{"compound": "Mg2HgSe3", "space_group": "Cmc21", "method": "r2SCAN+rVV10", "shear modulus [GPa]": 15, "Young's modulus (Y) [GPa]": 41}
{"compound": "AgCu2La3", "space_group": "P4/mmm, no. 123", "method": "r²SCAN", "shear modulus [GPa]": 20.2, "Young's modulus (Y) [GPa]": 53.9, "lateral contraction ratio ν": 0.34, "ρ_calc [g cm⁻³]": 7.10, "bulk modulus [GPa]": 55.3, "elastic anisotropy index Aᵁ": 0.05}
{"compound": "RuTc2Ti3", "space_group": "Cmmm, no. 65", "method": "r²SCAN", "shear modulus [GPa]": 89, "Young's modulus (Y) [GPa]": 236}
{"compound": "RuPS", "space_group": "P21, no. 4", "method": "r²SCAN", "shear modulus [GPa]": 125, "Young's modulus (Y) [GPa]": 304, "lateral contraction ratio ν": 0.22, "ρ_calc [g cm⁻³]": 6.01, "bulk modulus [GPa]": 179, "elastic anisotropy index Aᵁ": 0.38, "experimental value": "RuPS (arsenopyrite type, P21/c): density = 6.04 g/cm³ (298 K, X-ray density)"}
{"compound": "Al3NiY8", "space_group": "P63mc, no. 186", "method": "r²SCAN", "shear modulus [GPa]": 29.6, "Young's modulus (Y) [GPa]": 75.4, "lateral contraction ratio ν": 0.27, "ρ_calc [g cm⁻³]": 4.51, "bulk modulus [GPa]": 55.0, "elastic anisotropy index Aᵁ": 0.44}
{"compound": "Al2Co3Hf", "space_group": "P-3m1, no. 164", "method": "r²SCAN", "shear modulus [GPa]": 105, "Young's modulus (Y) [GPa]": 259, "lateral contraction ratio ν": 0.24, "ρ_calc [g cm⁻³]": 8.74, "bulk modulus [GPa]": 164, "elastic anisotropy index Aᵁ": 0.10}
{"compound": "Nb2BS MAX phase", "method": "r²SCAN", "shear modulus [GPa]": 126, "Young's modulus (Y) [GPa]": 309, "lateral contraction ratio ν": 0.23, "ρ_calc [g cm⁻³]": 6.68, "bulk modulus [GPa]": 191, "elastic anisotropy index Aᵁ": 0.14}
{"compound": "Zr3O5Cl2", "space_group": "C2/m, no. 12", "method": "r²SCAN", "shear modulus [GPa]": 27, "Young's modulus (Y) [GPa]": 67}
{"compound": "ScAuSrS3", "space_group": "P21/m, no. 11", "method": "r²SCAN", "shear modulus [GPa]": 26.6, "Young's modulus (Y) [GPa]": 68.7, "lateral contraction ratio ν": 0.29, "ρ_calc [g cm⁻³]": 5.37, "bulk modulus [GPa]": 52.3, "elastic anisotropy index Aᵁ": 1.8}
{"compound": "Al2PtPd3Y2", "space_group": "P3m1, no. 156", "method": "r²SCAN", "shear modulus [GPa]": 41.2, "Young's modulus (Y) [GPa]": 111, "lateral contraction ratio ν": 0.34, "ρ_calc [g cm⁻³]": 8.28, "bulk modulus [GPa]": 116, "elastic anisotropy index Aᵁ": 0.06}
{"compound": "cubic potassium hexachlorotellurate", "method": "r2SCAN+rVV10", "shear modulus [GPa]": 9.3, "Young's modulus (Y) [GPa]": 24.1, "lateral contraction ratio ν": 0.29, "ρ_calc [g cm⁻³]": 2.75, "bulk modulus [GPa]": 18.9, "elastic anisotropy index Aᵁ": 0.30, "experimental value": "K2TeCl6 (phase not stated): density = 2.645 g/cm³"}
{"compound": "Cd2Eu2As3", "space_group": "C2/m, no. 12", "method": "r2SCAN+rVV10", "shear modulus [GPa]": 32.9, "Young's modulus (Y) [GPa]": 82.3, "lateral contraction ratio ν": 0.25, "ρ_calc [g cm⁻³]": 7.22, "bulk modulus [GPa]": 54.5, "elastic anisotropy index Aᵁ": 0.32}
{"compound": "Fe4Bi2O9", "space_group": "Pbam, no. 55", "method": "r2SCAN+U", "shear modulus [GPa]": 45.3, "Young's modulus (Y) [GPa]": 116, "lateral contraction ratio ν": 0.28, "ρ_calc [g cm⁻³]": 6.35, "bulk modulus [GPa]": 87.0, "elastic anisotropy index Aᵁ": 0.53, "experimental value": "density = 6.51 g/cm³ (orthorhombic, ceramic), bulk modulus = 74 GPa (X-ray diffraction in a diamond anvil cell)"}
{"compound": "ZrIn2F6", "space_group": "P-3m1, no. 164", "method": "r²SCAN", "shear modulus [GPa]": 9.2, "Young's modulus (Y) [GPa]": 22.0, "lateral contraction ratio ν": 0.20, "ρ_calc [g cm⁻³]": 3.78, "bulk modulus [GPa]": 11.4, "elastic anisotropy index Aᵁ": 1.2}
{"compound": "Al2Ge2TeO10", "space_group": "P42/mnm, no. 136", "method": "r2SCAN+rVV10", "shear modulus [GPa]": 149, "Young's modulus (Y) [GPa]": 371}
{"compound": "Al3Cu2CoHf3", "space_group": "P-62m, no. 189", "method": "r²SCAN", "shear modulus [GPa]": 79.6, "Young's modulus (Y) [GPa]": 202, "lateral contraction ratio ν": 0.27, "ρ_calc [g cm⁻³]": 9.38, "bulk modulus [GPa]": 148, "elastic anisotropy index Aᵁ": 0.63}
{"compound": "ordered Mg0.25Cd0.25Zn0.5S", "space_group": "I-4, no. 82", "method": "r2SCAN+rVV10", "shear modulus [GPa]": 25, "Young's modulus (Y) [GPa]": 67}
{"compound": "CeAsO3", "space_group": "P21/c, no. 14", "method": "r2SCAN+U", "shear modulus [GPa]": 40.2, "Young's modulus (Y) [GPa]": 106, "lateral contraction ratio ν": 0.31, "ρ_calc [g cm⁻³]": 6.08, "bulk modulus [GPa]": 92.2, "elastic anisotropy index Aᵁ": 0.79}
{"compound": "Ti5NbC3", "space_group": "C2/m", "method": "r²SCAN", "shear modulus [GPa]": 67, "Young's modulus (Y) [GPa]": 174}
{"compound": "niobium(III) oxide (Nb2O3)", "space_group": "R-3, no. 148", "method": "r²SCAN", "shear modulus [GPa]": 71, "Young's modulus (Y) [GPa]": 184}
{"compound": "Al2TlN2", "space_group": "P3m1, no. 156", "method": "r²SCAN", "shear modulus [GPa]": 34, "Young's modulus (Y) [GPa]": 89}
{"compound": "In9YCa2", "space_group": "P4/mmm, no. 123", "method": "r²SCAN", "shear modulus [GPa]": 26.3, "Young's modulus (Y) [GPa]": 66.7, "lateral contraction ratio ν": 0.27, "ρ_calc [g cm⁻³]": 6.59, "bulk modulus [GPa]": 47.4, "elastic anisotropy index Aᵁ": 0.08}
{"compound": "ZnAu3", "space_group": "I4/mmm, no. 139", "method": "r²SCAN", "shear modulus [GPa]": 29.0, "Young's modulus (Y) [GPa]": 81.7, "lateral contraction ratio ν": 0.41, "ρ_calc [g cm⁻³]": 16.4, "bulk modulus [GPa]": 146, "elastic anisotropy index Aᵁ": 0.84}
{"compound": "WHoB4", "space_group": "Pbam, no. 55", "method": "r²SCAN", "shear modulus [GPa]": 208, "Young's modulus (Y) [GPa]": 482, "lateral contraction ratio ν": 0.16, "ρ_calc [g cm⁻³]": 10.3, "bulk modulus [GPa]": 233, "elastic anisotropy index Aᵁ": 0.04}
{"compound": "Y2ZrRhPt2Zn3", "space_group": "Amm2", "method": "r²SCAN", "shear modulus [GPa]": 32.9, "Young's modulus (Y) [GPa]": 90.4, "lateral contraction ratio ν": 0.37, "ρ_calc [g cm⁻³]": 9.48, "bulk modulus [GPa]": 119, "elastic anisotropy index Aᵁ": 0.71}
{"compound": "Mn2NiS4", "space_group": "Fd-3m, no. 227", "method": "r²SCAN", "shear modulus [GPa]": 40.0, "Young's modulus (Y) [GPa]": 102, "lateral contraction ratio ν": 0.28, "ρ_calc [g cm⁻³]": 4.18, "bulk modulus [GPa]": 77.2, "elastic anisotropy index Aᵁ": 0.15}
{"compound": "Ni4TmB", "space_group": "P6/mmm, no. 191", "method": "r²SCAN", "shear modulus [GPa]": 86.7, "Young's modulus (Y) [GPa]": 224, "lateral contraction ratio ν": 0.29, "ρ_calc [g cm⁻³]": 9.66, "bulk modulus [GPa]": 181, "elastic anisotropy index Aᵁ": 0.06}
{"compound": "PtPb2O6", "space_group": "Pnnm, no. 58", "method": "r²SCAN", "shear modulus [GPa]": 65, "Young's modulus (Y) [GPa]": 170}
{"compound": "OsEr3", "space_group": "Pnma, no. 62", "method": "r²SCAN", "shear modulus [GPa]": 34.1, "Young's modulus (Y) [GPa]": 88.6, "lateral contraction ratio ν": 0.30, "ρ_calc [g cm⁻³]": 11.3, "bulk modulus [GPa]": 73.1, "elastic anisotropy index Aᵁ": 0.26}
{"compound": "Pd6MnTa", "space_group": "P4/mmm, no. 123", "method": "r²SCAN", "shear modulus [GPa]": 85.6, "Young's modulus (Y) [GPa]": 223, "lateral contraction ratio ν": 0.30, "ρ_calc [g cm⁻³]": 12.1, "bulk modulus [GPa]": 187, "elastic anisotropy index Aᵁ": 0.47}
{"compound": "Zn2CdSe3", "space_group": "Cc, no. 9", "method": "r2SCAN+rVV10", "shear modulus [GPa]": 23.4, "Young's modulus (Y) [GPa]": 62.4, "lateral contraction ratio ν": 0.33, "ρ_calc [g cm⁻³]": 5.48, "bulk modulus [GPa]": 62.7, "elastic anisotropy index Aᵁ": 0.97}
{"compound": "Ni2ZrSi2", "space_group": "P4/nmm, no. 129", "method": "r²SCAN", "shear modulus [GPa]": 76.9, "Young's modulus (Y) [GPa]": 203, "lateral contraction ratio ν": 0.32, "ρ_calc [g cm⁻³]": 6.51, "bulk modulus [GPa]": 187, "elastic anisotropy index Aᵁ": 0.81}